PET-OMat-S (machine-learned potential) run on MnP-type WP in Pnma, +2% biaxial strain in the (010) plane (remark: without LO-TO splitting) finished: highest zone-center phonon frequency = 389 cm-1
BEEF-vdW run on tetragonal platinum(II) sulfide, -0.5% uniaxial strain along [100] (remark: without LO-TO splitting) finished: highest zone-center phonon frequency = 439 cm-1
r²SCAN run on Be2Cd2S3Te in #160 (remark: without LO-TO splitting) finished: highest zone-center phonon frequency = 600 cm-1
BEEF-vdW run on NaZnP in #187 (remark: without LO-TO splitting) finished: highest zone-center phonon frequency = 328 cm-1
r²SCAN run on ZnAl2S4 in I-42m (remark: without LO-TO splitting) finished: highest zone-center phonon frequency = 479 cm-1
rev-vdW-DF2 run on TiPtO4 in Cmmm (remark: without LO-TO splitting) finished: highest zone-center phonon frequency = 756 cm-1
r²SCAN run on Ca3NF3 in Pm-3m (remark: without LO-TO splitting) finished: highest zone-center phonon frequency = 378 cm-1
rVV10 run on CoPtSe4 in #10, +3% uniaxial strain along [010], other dimensions held (remark: without LO-TO splitting) finished: highest zone-center phonon frequency = 249 cm-1
r²SCAN run on RbHo2Cu3S5 in #63 (remark: without LO-TO splitting) finished: highest zone-center phonon frequency = 349 cm-1
r²SCAN run on Hf3TiIn in #44, +3% uniaxial strain along [100] (remark: without LO-TO splitting) finished: highest zone-center phonon frequency = 224 cm-1
r2SCAN+U run on AlVO3 in P-1 (remark: without LO-TO splitting) finished: highest zone-center phonon frequency = 739 cm-1
HSE06 run on Mg2Pb2SeTe3 in #115 (remark: without LO-TO splitting) finished: highest zone-center phonon frequency = 262 cm-1
PBEsol run on TiTa2Ru in #139 (remark: without LO-TO splitting) finished: highest zone-center phonon frequency = 273 cm-1
PET-OMAD, harmonic, on a structure that the potential relaxed and DFT didn't run on rock-salt PbSe in Fm-3m (remark: without LO-TO splitting) finished: highest zone-center phonon frequency = 50 cm-1; vs measured: zone-centre TO phonon 5.4 meV (far-infrared reflection)
r²SCAN run on LaAlO3 in Imma (remark: without LO-TO splitting) finished: highest zone-center phonon frequency = 767 cm-1
PET-OMAD-S (machine-learned potential) run on PbGe3 in #122, on the lattice of SnGe3 (remark: without LO-TO splitting) finished: highest zone-center phonon frequency = 278 cm-1
PBEsol+U run on Ba2CuO3 in #71 (remark: without LO-TO splitting) finished: highest zone-center phonon frequency = 433 cm-1
r²SCAN run on ScRuSi in P-62m (remark: without LO-TO splitting) finished: highest zone-center phonon frequency = 438 cm-1
PET-OMat-S (machine-learned potential) run on ScAlSi2 in #164 (remark: without LO-TO splitting) finished: highest zone-center phonon frequency = 399 cm-1
r²SCAN run on wurtz-stannite Ag2ZnSiS4, +2% biaxial strain in the (001) plane (remark: without LO-TO splitting) finished: highest zone-center phonon frequency = 518 cm-1
PBEsol run on Hf2Sn in #139 (remark: without LO-TO splitting) finished: highest zone-center phonon frequency = 153 cm-1
r²SCAN run on MoP in P-6m2, +1.5% shear strain between [0001] and [11-20] (remark: without LO-TO splitting) finished: highest zone-center phonon frequency = 418 cm-1; vs measured: unstrained MoP (P-6m2): highest zone-centre phonon 409 cm⁻¹ (single crystal, Raman at room temperature)
rVV10 run on UO2H2 in #166 (remark: without LO-TO splitting) finished: highest zone-center phonon frequency = 1151 cm-1
PBEsol run on Ga4NAs2Sb in #82 (remark: without LO-TO splitting) finished: highest zone-center phonon frequency = 507 cm-1
BEEF-vdW run on BaSrWMoO8 in #82 (remark: without LO-TO splitting) finished: highest zone-center phonon frequency = 900 cm-1
MACE-MPA-0 (machine-learned potential) run on MgZrCo4 in F-43m (remark: without LO-TO splitting) finished: highest zone-center phonon frequency = 272 cm-1
PBEsol run on Ti2VSi2Ge in #65 (remark: without LO-TO splitting) finished: highest zone-center phonon frequency = 391 cm-1
GAM run on NbNi2Al3 in P4/mmm (remark: without LO-TO splitting) finished: highest zone-center phonon frequency = 361 cm-1
PET-OMat-S (machine-learned potential) run on NbNi in #123 (remark: without LO-TO splitting) finished: highest zone-center phonon frequency = 233 cm-1
PBEsol run on Ta2WCN2 in #38 (remark: without LO-TO splitting) finished: highest zone-center phonon frequency = 681 cm-1
GAM run on Hf2ZnAl in #47 (remark: without LO-TO splitting) finished: highest zone-center phonon frequency = 322 cm-1
HSE06 run on CsLiPdF6 in P312 (remark: without LO-TO splitting) finished: highest zone-center phonon frequency = 615 cm-1